Simulation summary

hexagonal Sc8IrGa3 [P63mc] | r2SCAN | volume: 20.5 Å³ per atom
scheelite-type barium tungstate [I41/a], started as C2/c | r2SCAN (remark: without LO-TO splitting) | top optical phonon: 934 cm⁻¹ [experiment: highest zone-centre phonon 926 cm⁻¹ (scheelite, single crystal, 300 K, Raman scattering)]
orthorhombic NbVC2 [Pmmm], 3 + 3 superlattice | r2SCAN | energy of formation: -0.58 eV per atom
monoclinic HgBi2 [C2/c] | r2SCAN+rVV10 | states at the Fermi level per eV per atom of its element (Hg 5d): 0.008 | states at the Fermi level per eV per atom of its element (Bi 6s): 0.033 | states at the Fermi level per eV per atom of its element (Bi 6p): 0.44
hexagonal YNiZn4 [P-6m2] | r2SCAN | energy of formation: -0.38 eV per atom
orthorhombic AgTaTeO6 [Imma] | r2SCAN | density: 6.27 g/cm³ | energy above competing phases: 2 meV/atom | cohesive energy: 5.02 eV/atom
orthorhombic BaZnGeSe4 [Ama2] | r2SCAN+rVV10 | rms displacement along one axis at 0 K (Ba): 0.043 Å | rms displacement along one axis at 0 K (Zn): 0.051 Å | rms displacement along one axis at 0 K (Ge): 0.042 Å | rms displacement along one axis at 0 K (Se): 0.046 Å
Tl2AgVBr6 [P-1] | HSE06 | sizes of the largest moments within atomic spheres (V): 1.84 μB
orthorhombic Rb5O2F [Cmcm] | r2SCAN+rVV10 | mean electron mass: 0.49 electron masses
rhombohedral CsRb3Gd4Te8 [R-3m] | r2SCAN | elastic Debye temperature: 173.5 K
CuTe2 [Pa-3] | r2SCAN | interband ε2 (0.5 eV): 68 | interband ε2 (0.75 eV): 32 | interband ε2 (1 eV): 14 | interband ε2 (1.25 eV): 13 | interband ε2 (1.5 eV): 15 | interband ε2 (2 eV): 19
orthorhombic YAgSe2 [P212121], Y-site Zr (Zr_Y) | r2SCAN with HSE06 band edges | zero phonon line (hole capture at charge 0): 1.37 eV | relaxation energy (hole capture at charge 0): 0.24 eV | mean phonon energy (hole capture at charge 0): 23 meV | lower bound on the Huang Rhys factor (hole capture at charge 0): 10.7 | classical barrier to nonradiative capture (hole capture at charge 0): 1.32 eV | emission peak if radiative (hole capture at charge 0): 1.13 eV